## trigonal RbHgInF6 (P312, trigonal)
DD-r²SCANH+SOC results
calculated smallest direct gap: 8.362 eV

## orthorhombic RbCa2Cl5 (Immm, orthorhombic), pressurized to 1.5 GPa
r²SCAN+D3(BJ) results
calculated smallest direct gap: 5.291 eV

## tetragonal Ca4HgO5 (I4/m, tetragonal)
mBEEF results
calculated smallest direct gap: 2.060 eV

## hexagonal LiO (P-62m, hexagonal), pressurized to 3 GPa
DFT-PBEsol results
calculated smallest direct gap: 2.887 eV
measured: LiO (P63/mmc) at ambient pressure: optical gap 3.0 eV (powder, 295 K, UV/Vis diffuse reflectance)

## tetragonal La2Sb2O4I3Br (I4mm, tetragonal)
optB88-vdW results
calculated smallest direct gap: 1.512 eV

## trigonal HgZn2S2Se (P3m1, trigonal), (11-20) face, 7.9 Å thick film
DFT (r2SCAN) results
calculated smallest direct gap: 1.839 eV

## tetragonal MgB2O4 (I4/m, tetragonal)
DFT (r2SCAN) results
calculated smallest direct gap: 5.811 eV

## monoclinic GaNbO4 (C2/m, monoclinic), +4.5% isotropic strain within the (010) plane
DD-r²SCANH+SOC results
calculated smallest direct gap: 6.627 eV